DFT results

Calculations on Ag2 Cl1 H1 S1 in P4mm with r2SCAN+rVV10 yield a heat of formation of -0.3 eV per atom.

With OFR2, we obtain for V2S3Te in P3m1 (remark: doubtful: it includes the strain energy of another functional's geometry) a heat of formation of -0.8 eV per atom.

Calculations on Au3 Nb13 in Pmmm with r2SCAN meta-GGA yield a heat of formation of -0.1 eV per atom.

Calculations on Ba1 In1 Rb2 Sb2 in Pmc2$_1$ with r2SCAN+rVV10 yield a heat of formation of -0.7 eV per atom.

Calculations on Al2 Si1 Ta1 in I4/mmm with r2SCAN meta-GGA yield a heat of formation of -0.2 eV per atom.

With SOGGA11, we obtain for Ni2 Pt1 S1 Se2 Te3 in P1 (remark: doubtful: it includes the strain energy of another functional's geometry) a heat of formation of -0.3 eV per atom.

With r2SCAN meta-GGA, we obtain for Ag1 Cs1 I2 in I4/mcm a heat of formation of -1.0 eV per atom.

Calculations on Ge6 Pd1 Pt1 Sr2 in Amm2 with HSE06 hybrid DFT yield a heat of formation of -0.6 eV per atom.

With SOGGA, we obtain for Ag2 Al1 Au1 in P4/mmm a heat of formation of -0.1 eV per atom.

Calculations on Ba8SiGe3O16 in Pm with SevenNet-0 (machine-learned potential) yield a heat of formation of -2.6 eV per atom.

With r2SCAN meta-GGA, we obtain for Mo2Al in P-3m1 a heat of formation of -0.2 eV per atom.

Calculations on ScCuAl in Imma with r2SCAN meta-GGA yield a heat of formation of -0.5 eV per atom.

Calculations on Al1 Ge2 U1 in P4/mmm with r2SCAN meta-GGA yield a heat of formation of -0.4 eV per atom.

Calculations on Au1 O2 Tl1 in Cmcm with r2SCAN meta-GGA yield a heat of formation of -0.4 eV per atom.

Calculations on Ge2 In3 O14 Sr3 Ta1 in P321 with HSE06 hybrid DFT yield a heat of formation of -2.3 eV per atom.

With rev-vdW-DF2, we obtain for Ag1 Si1 Y1 in P6$_3$/mmc a heat of formation of -0.6 eV per atom.

With r2SCAN meta-GGA, we obtain for Ba2 Cr2 Cs1 H11 in I4/mmm a heat of formation of -0.4 eV per atom.

With PET-OMAD-S (machine-learned potential), we obtain for C4 N2 Nb3 Ti3 in P4mm a heat of formation of -1.1 eV per atom.

With r2SCAN meta-GGA, we obtain for Al2 Au2 Cu1 in Pmmn a heat of formation of -0.3 eV per atom.

Calculations on ScSb3S6 in P21/m with r2SCAN+rVV10 yield a heat of formation of -0.8 eV per atom.

With r2SCAN meta-GGA, we obtain for Bi2Ga4O9 in Pbam a heat of formation of -1.8 eV per atom.

Calculations on Ge1 Sb3 Se6 in R3 with vdW-DF3-opt2 yield a heat of formation of -0.1 eV per atom.

Calculations on copper zinc tin sulphide in P$\bar{4}$2m with r2SCAN meta-GGA yield a heat of formation of -0.6 eV per atom. Experimentally, Cu2ZnSnS4 (I-4) has a formation enthalpy of -467.6 kJ/mol.

With AM05, we obtain for K2PbMo2O8 in R-3m (remark: doubtful: it includes the strain energy of another functional's geometry) a heat of formation of -2.0 eV per atom.